## ScNiSi₃ in Cmmm, orthorhombic
r²SCAN results
modulus of rigidity: 87.6 GPa
Young's modulus: 216 GPa
Poisson's ratio: 0.23
density ρ: 4.14 g/cc
K: 133 GPa
universal anisotropy: 0.21
observed: ScNiSi3 (Amm2): density = 4.09 g/cm³ (measured density)

## CaMnRhAs2 in I-4m2
r²SCAN results
modulus of rigidity: 25.7 GPa
Young's modulus: 68.9 GPa
Poisson's ratio: 0.34
density ρ: 6.17 g/cc
K: 67.8 GPa
universal anisotropy: 1.1

## Nb₅Al₃B in P6₃/mcm, hexagonal
r²SCAN results
modulus of rigidity: 117 GPa
Young's modulus: 286 GPa
Poisson's ratio: 0.22
density ρ: 6.46 g/cc
K: 171 GPa
universal anisotropy: 0.03

## rock-salt ZnSe
r²SCAN results
modulus of rigidity: 41.1 GPa
Young's modulus: 106 GPa
Poisson's ratio: 0.28
density ρ: 6.38 g/cc
K: 81.6 GPa
universal anisotropy: 0.08
observed: ZnSe (F-43m): shear modulus = 28.5 GPa (polycrystal), Young's modulus = 75.4 GPa (polycrystal, ultrasonic pulse-echo overlap), Poisson's ratio = 0.28 (polycrystal, CVD), density = 5.27 g/cm³ (Irtran 4); ZnSe (zincblende, F-43m): bulk modulus = 62 GPa (ultrasonic)

## ordered AlSb₀.₅As₀.₅ in I4̄2d, tetragonal
r²SCAN+rVV10 results
modulus of rigidity: 37.8 GPa
Young's modulus: 95.3 GPa
Poisson's ratio: 0.26
density ρ: 4.04 g/cc
K: 66.4 GPa
universal anisotropy: 0.50

## Y₅PdZn₄ in P4/mmm, tetragonal
r²SCAN results
modulus of rigidity: 36.8 GPa
Young's modulus: 93.9 GPa
Poisson's ratio: 0.28
density ρ: 6.03 g/cc
K: 70.1 GPa
universal anisotropy: 0.19

## Sn(PO4)F in Pnma
r²SCAN results
modulus of rigidity: 42.5 GPa
Young's modulus: 105 GPa
Poisson's ratio: 0.24
density ρ: 4.31 g/cc
K: 49.3 GPa
universal anisotropy: 3.6

## HfTaAl₆ in P4/mmm, tetragonal
r²SCAN results
modulus of rigidity: 107 GPa
Young's modulus: 251 GPa

## BaCa₂Pt in Cmcm, orthorhombic
r²SCAN results
modulus of rigidity: 11.6 GPa
Young's modulus: 29.6 GPa
Poisson's ratio: 0.28
density ρ: 4.84 g/cc
K: 20.3 GPa
universal anisotropy: 0.71

## Mg₄Ir₂Au in I4/mmm, tetragonal
r²SCAN results
modulus of rigidity: 40.9 GPa
Young's modulus: 109 GPa
Poisson's ratio: 0.33
density ρ: 9.22 g/cc
K: 107 GPa
universal anisotropy: 4.1

## CoNi in R3̄m, rhombohedral
r²SCAN results
modulus of rigidity: 107 GPa
Young's modulus: 277 GPa
Poisson's ratio: 0.29
density ρ: 9.22 g/cc
K: 222 GPa
universal anisotropy: 1.1
observed: CoNi (fcc, Fm-3m): shear modulus = 69.6 GPa, Young's modulus = 183.4 GPa (tensile test)

## Zr₂NiIn₅ in P4₂/mnm, tetragonal
r²SCAN results
modulus of rigidity: 50.2 GPa
Young's modulus: 127 GPa
Poisson's ratio: 0.27
density ρ: 7.90 g/cc
K: 90.9 GPa
universal anisotropy: 0.17

## FeAl2Se4 in I-4
r²SCAN results
modulus of rigidity: 18.9 GPa
Young's modulus: 49.1 GPa
Poisson's ratio: 0.30
density ρ: 4.12 g/cc
K: 41.5 GPa
universal anisotropy: 2.7

## C₁₈H₂₀CoN₄O₆ in P1̄, triclinic
r²SCAN+rVV10 results
modulus of rigidity: 7.8 GPa
Young's modulus: 21.1 GPa
Poisson's ratio: 0.35
density ρ: 1.71 g/cc
K: 21.4 GPa
universal anisotropy: 4.3

## ScTaFeCo in P4mm
r²SCAN results
modulus of rigidity: 74.1 GPa
Young's modulus: 189 GPa
Poisson's ratio: 0.28
density ρ: 9.38 g/cc
K: 141 GPa
universal anisotropy: 0.06

## LaRhGa₅ in P4/mmm, tetragonal
r²SCAN results
modulus of rigidity: 52.9 GPa
Young's modulus: 132 GPa
Poisson's ratio: 0.24
density ρ: 7.21 g/cc
K: 86.0 GPa
universal anisotropy: 0.10

## Ni2In-type Rb₂S in P6₃/mmc, hexagonal
r²SCAN+rVV10 results
modulus of rigidity: 10.1 GPa
Young's modulus: 26.3 GPa
Poisson's ratio: 0.30
density ρ: 3.55 g/cc
K: 20.8 GPa
universal anisotropy: 1.2
observed: Rb2S (Fm-3m): density = 2.91 g/cm³ (293 K)

## Ba₈Pt₃Au in R3̄m, rhombohedral
r²SCAN+rVV10 results
modulus of rigidity: 6.4 GPa
Young's modulus: 16.7 GPa
Poisson's ratio: 0.31
density ρ: 5.73 g/cc
K: 13.9 GPa
universal anisotropy: 1.6

## Fe₉Ga₇O₂₄ in P1, triclinic
r²SCAN+U results
modulus of rigidity: 75.0 GPa
Young's modulus: 199 GPa
Poisson's ratio: 0.33
density ρ: 5.43 g/cc
K: 191 GPa
universal anisotropy: 0.13

## TaMn2Pd9 in P4/mmm
r²SCAN results
modulus of rigidity: 69.1 GPa
Young's modulus: 183 GPa
Poisson's ratio: 0.33
density ρ: 11.5 g/cc
K: 176 GPa
universal anisotropy: 1.1

## Ba₂Ni₂Al in C2/c, monoclinic
r²SCAN results
modulus of rigidity: 11.4 GPa
Young's modulus: 30.2 GPa
Poisson's ratio: 0.32
density ρ: 5.32 g/cc
K: 27.2 GPa
universal anisotropy: 1.1

## GaAlO₃ in Pna2₁, orthorhombic
r²SCAN results
modulus of rigidity: 91.4 GPa
Young's modulus: 240 GPa
Poisson's ratio: 0.31
density ρ: 5.00 g/cc
K: 209 GPa
universal anisotropy: 0.18

## ScTi₂N₂ in Immm, orthorhombic
r²SCAN results
modulus of rigidity: 133 GPa
Young's modulus: 321 GPa

## ZrGa₂ in Imma, orthorhombic
r²SCAN results
modulus of rigidity: 76.3 GPa
Young's modulus: 189 GPa
Poisson's ratio: 0.24
density ρ: 7.33 g/cc
K: 119 GPa
universal anisotropy: 0.21